Simulation summary

MACE-MPA-0 (machine-learned potential) run on Ba4AsO6 [R-3c] finished: V/N = 18 Å3/atom
r²SCAN run on Sc6SeO12 [No. 148] finished: V/N = 11 Å3/atom
rSCAN run on CsAcF4 [No. 123], +2% uniaxial strain along [001] finished: V/N = 21 Å3/atom
r²SCAN run on Zn5Si2O8(O2) [No. 20] finished: V/N = 12 Å3/atom
r²SCAN run on Nb54B [P4/mmm], no spin finished: V/N = 18 Å3/atom
r2SCAN+rVV10 run on C9H10AgNO2 [No. 4] finished: V/N = 9 Å3/atom; vs measured: volume = 9.79 Å³/atom (292 K, diffraction)
r²SCAN run on RbCuO [No. 139] finished: V/N = 22 Å3/atom; vs measured: volume = 22.04 Å³/atom (diffraction)
PBEsol run on RaSrSTe [No. 160], +1% uniaxial strain along [0001] finished: V/N = 35 Å3/atom
r2SCAN+rVV10 run on Cu2CrTe4 [I-42m] finished: V/N = 26 Å3/atom
PBEsol run on BaHfAsPO8 [No. 8], +1.6% biaxial strain in the (100) plane finished: V/N = 16 Å3/atom
r²SCAN run on Hf2NiZnN [P4/nmm] finished: V/N = 14 Å3/atom
r2SCANh run on Rb4Hf4Ge3O16 [R3m] finished: V/N = 21 Å3/atom
r2SCANh run on Ga15AlSn7SiO40 [No. 6] finished: V/N = 12 Å3/atom
r2SCAN+rVV10 run on NaGaBr4 [No. 62] finished: V/N = 31 Å3/atom
r2SCAN+U run on CuBe2CoO4 [No. 194] finished: V/N = 8 Å3/atom
PBEsol run on TaWGeSi3 [No. 99] finished: V/N = 14 Å3/atom
HSE06 run on Ba2CoAgN [No. 123] finished: V/N = 24 Å3/atom
BEEF-vdW run on Sr2RuCuZn6 [No. 12], +3% biaxial strain in the (001) plane finished: V/N = 23 Å3/atom
r²SCAN run on Bi4ZnO9 [No. 13] finished: V/N = 14 Å3/atom
r²SCAN run on KCrGeS3 [No. 11] finished: V/N = 23 Å3/atom
r2SCAN+D3(BJ) run on 6R-TaS2, -0.8% uniaxial strain along [1-100] finished: V/N = 19 Å3/atom; vs measured: unstrained TaS2 (Fmm2): volume = 35.06 Å³/atom (diffraction)
r2SCAN+U run on LiAgNiF4 [No. 74] finished: V/N = 13 Å3/atom
r2SCAN+U run on CoV2O6 [No. 14] finished: V/N = 10 Å3/atom; vs measured: CoV2O6 (C2): volume = 11.12 Å³/atom (diffraction)
PET-OMat-S (machine-learned potential) run on Cu2CdGeSSe3 [No. 8], at 2 GPa finished: V/N = 22 Å3/atom
PET-OMat-S (machine-learned potential) run on Cs2HfBr5I [No. 107], -1% uniaxial strain along [110] finished: V/N = 41 Å3/atom
r²SCAN run on CaMg2Ga [No. 129] finished: V/N = 25 Å3/atom
r2SCAN+rVV10 run on Ni2RhIr2 [No. 12] finished: V/N = 13 Å3/atom
r2SCAN+U run on double perovskite Ca2FeReO6 finished: V/N = 12 Å3/atom
r2SCAN+rVV10 run on Ba3Pd [No. 63] finished: V/N = 45 Å3/atom
r2SCAN+rVV10 run on Sr4YAlO6Cl2 [No. 51] finished: V/N = 16 Å3/atom
r²SCAN run on Sr2Sb [I4/mmm] finished: V/N = 38 Å3/atom; vs measured: volume = 36.29 Å³/atom (diffraction)
r²SCAN run on Sc2ZnGa [P4/mmm] finished: V/N = 18 Å3/atom